Simulation summary

Formula & Space group & System & Functional & Remark & Result & expt. \\
\hline
ScTiRu₂ intermetallic & Fm-3m, No. 225 & spin-orbit: if heavy & phonons alone in r2SCAN, at 300 K & - & r2SCAN electron-phonon resistivity at room temperature, SOC-corrected where applicable 5.88 micro-ohm cm; electronic mean free path ℓ at room temperature from r²SCAN, with any spin–orbit coupling correction included 18.2 nm & - \\
La₂GeBr₂ & R-3m, No. 166 & - & r2SCAN+rVV10 shifted to the HSE06 gap & - & refractive index at 589 nm (E ⊥ c) 2.36; c-axis refractive index at 589 nm 3.29 & - \\
Ni₂Ru intermetallic & C2/m, No. 12 & Ru-99 Mossbauer data & DFT-r2SCAN & - & ruthenium isomer shift referenced to metallic ruthenium 0.06 mm/s; Ru quadrupole interaction eQV_zz -0.11 mm/s; electric field gradient Vzz at Ru -1.37 ×10²¹ V/m²; asymmetry parameter of the electric field gradient at Ru 0.92 & - \\
Na5GdMo4O16 & I41/a & - & r2SCAN and HSE06 & - & ε(0) 8 & - \\
TaTe₂(20-1)/Sr₄As₂O(001) & - & - & r2SCAN+rVV10 & this method failed a lab check: work of separation & ideal work of separation 0.600 J/m² & - \\
BaSrSiO₄ & P2₁2₁2₁, No. 19 & absolute temperature 600 K & DFT-r2SCAN & - & phonon thermal conductivity in the a direction inside one 100 nm grain 0.96 W/(m K); intragrain lattice thermal conductivity along b for a grain size of 100 nm 1.1 W/(m K); c-axis lattice thermal conductivity of a single 100 nm grain 0.90 W/(m K) & - \\
scandium zirconium niobium nitride (ScZr₄NbN₆) & C2/m, No. 12 & - & DFT-PBEsol & - & V/N 11 Å³/atom & - \\
CsK2TlBr4 & P2/m & - & r2SCAN+rVV10 & - & electron m* (∥ b) 0.48 m0; electron effective mass along a direction 4° from [001] 0.65 m0; electron effective mass at 4° from the normal to the bc plane 1.2 m0 & - \\
cesium iridium antimonide (CsIr₂Sb₂) & I4/mmm, No. 139 & - & r2SCAN+rVV10 & - & interband contribution to ε2 at 0.5 eV 1.7; interband contribution to ε2 at 0.75 eV 1.8; interband contribution to ε2 at 1 eV 4.4; interband contribution to ε2 at 1.25 eV 6.4; interband contribution to ε2 at 1.5 eV 7.7; interband contribution to ε2 at 2 eV 13 & - \\
La₄O₄BrClI₂ & I4mm, No. 107 & - & DFT-PBEsol & doubtful: it relaxed to a cell whose proportions differ from the given one's by over 8% & isotropic aggregate VP 3.371 km s⁻¹; vt (polycrystal) 2.043 km s⁻¹; elastic Debye temperature θD 237.4 K & - \\
K2AgMg4Ga4NOF24 & Pm & start: HSE06 & GW (G0W0 from HSE06) & - & computed energy gap 6.5 eV & - \\
La₃MgPt intermetallic & C2/m, No. 12 & - & DFT-r2SCAN & - & color coordinate L* 83; a* 1; CIELAB b* 6; CIELAB chroma C* 6 & - \\
LuInGa intermetallic & P-6m2, No. 187 & - & DFT-PBEsol & - & computed energy gap 0.0 eV & - \\
CrRh3 & Pm-3m & (100) surface, ending in 2 Rh over CrRh & DFT-r2SCAN & - & work function φ 4.9 eV & - \\
4H-ZnS & P6₃mc, No. 186 & S 2p XPS peak, reference: 2H-TaS2, in space group 194 & DFT-r2SCAN & - & binding energy below the valence band edge 161.03 eV; XPS binding energy shift 0.22 eV; core-level shift excluding final-state screening -0.59 eV; final-state contribution to the CLS 0.81 eV & - \\
magnesium nickel indium germanide (Mg₃NiIn₃Ge₂) & P-62m, No. 189 & - & DFT-r2SCAN & - & shear modulus μ 29.5 GPa; tensile modulus 77.2 GPa; ν 0.31; ρ_calc 5.81 g/cm^3; bulk modulus −V(∂P/∂V) 66.9 GPa; universal anisotropy 0.07 & - \\
KBaTiNbO₆ & Pm, No. 6 & - & DFT-r2SCAN & - & maximum electromechanical coupling coefficient k_t² 51.7 %; e33,max 7.72 C/m²; maximum effective transverse piezoelectric coefficient e31,f 16.98 C/m²; maximum piezoelectric voltage constant g33 128.3 mV m/N; largest ratio of the squared effective piezoelectric coefficient e31,f to the absolute permittivity 137.3 GPa; hydrostatic piezoelectric charge coefficient 28.0 pC/N & - \\
NbAl₁₂ intermetallic & Im-3, No. 204 & - & DFT-r2SCAN & - & real relative permittivity (n² − k²) at 633 nm -19; imaginary dielectric function ε2(633 nm) 42 & - \\
Cd2Hg2ZnS5 & Cm & (010) surface, 4.1 Å film & optB88-vdW & - & VBM depth below vacuum 5.9 eV & - \\
nickel aluminum silicide (Ni₂AlSi₂) & P-3m1, No. 164 & - & DFT-PBEsol & - & V/N 13 Å³/atom & - \\
Nb₂Co₂GaBi intermetallic & I-42d, No. 122 & n-type carriers & r2SCAN+SOC & The undoped crystal's own electrons and holes change the coefficient by 10 μV/K or more up to 10¹⁹ per cm³ at 900 K, and the second set's often at heavier doping and lower temperature too. Those values hang on the gap, and on giving electrons and holes the same relaxation time. HSE06 gives these bands a gap of 1.25 eV & thermoelectric power at room temperature and a carrier density of 1e+18 cm⁻³ -647 μV K⁻¹; thermoelectric power at room temperature and a carrier density of 1e+19 cm⁻³ -450 μV K⁻¹; thermoelectric power at room temperature and a carrier density of 1e+20 cm⁻³ -261 μV K⁻¹; thermoelectric power at room temperature and a carrier density of 1e+21 cm⁻³ -101 μV K⁻¹ & - \\
K₃Gd(BH₄)₆ & P2₁/c, No. 14 & - & DFT-r2SCAN & - & elastic tensor component C44 8.1 GPa; elastic tensor component C55 6.4 GPa; elastic tensor component C66 9.2 GPa; elastic tensor component C15 -0.3 GPa; elastic tensor component C25 0.6 GPa; elastic tensor component C35 0.5 GPa & - \\
chromium titanium oxide (Cr₂Ti₂O₇) & C2/m, No. 12 & - & r2SCAN+U & - & elastic tensor component C46 9.4 GPa & - \\
TaMo₃ intermetallic & P2₁/m, No. 11 & - & DFT-r2SCAN & - & interband contribution to ε2 at 0.5 eV 73; interband contribution to ε2 at 0.75 eV 47; interband contribution to ε2 at 1 eV 40; interband contribution to ε2 at 1.25 eV 39; interband contribution to ε2 at 1.5 eV 34; interband contribution to ε2 at 2 eV 27 & - \\
amorphous SrTiO₃ & - & Oᵢ, average over sites, Fermi level at the valence band maximum, referenced to the O₂ molecule & DFT-HSE06 & this method failed its lab check; a learned potential made the glass & formation energy of the +1 charge state -0.91 eV; formation energy of the 0 charge state 0.43 eV; formation energy of the -1 charge state 2.94 eV; formation energy of the -2 charge state 4.45 eV & - \\
GeAt₄O₁₂ & P-1, No. 2 & Hᵢ & r2SCAN with HSE06 band edges & - & (1+/0) CTL above the VBM 2.19 eV; donor ionization energy (1+/0) 1.11 eV & - \\
EuNpO₄(OH)·H₂O & P-1, No. 2 & - & DFT-r2SCAN & - & 5d-projected local density of states at the Fermi level per eV per europium atom 0.023; 4f-projected local density of states at the Fermi level per eV per europium atom 3.14; 6d-projected local density of states at the Fermi level per eV per neptunium atom 0.004; 5f-projected local density of states at the Fermi level per eV per neptunium atom 2.53; 2p-projected local density of states at the Fermi level per eV per oxygen atom 0.033; 1s-projected local density of states at the Fermi level per eV per hydrogen atom 0.00 & - \\
iron aluminum boride (FeAlB) & Pmma, No. 51 & - & DFT-r2SCAN & - & tensile modulus 284 GPa & - \\
Ba4PtP & P2/m & -0.5% biaxial strain in the (010) plane & MACE-MPA-0 (machine-learned potential) & - & lowest ω_opt(Γ) (< 0 if imaginary) 44.41 cm^-1 & - \\
TeO₂ & C2, No. 5 & (100) plane strained biaxially by -3% & r2SCAN+SOC & - & V/N 16 Å³/atom & unstrained TeO2 (P41212): volume 14.66 Å³/atom (diffraction) \\
Sr2Cu2HfS5 & C2/m & - & DFT-r2SCAN & - & minimum copper–sulfur bond distance d_min 2.30 Å; minimum hafnium–sulfur bond distance d_min 2.55 Å; minimum strontium–sulfur bond distance d_min 2.93 Å & - \\
Sn₂Sb₂Te₅ & C2/m, No. 12 & - & r2SCAN+rVV10 & - & ρ_calc 6.29 g/cm^3; E_hull (compound itself excluded from the hull) 42 meV per atom; E_coh per atom 2.94 eV per atom; density of states at the Fermi level 0.18 per eV per atom & - \\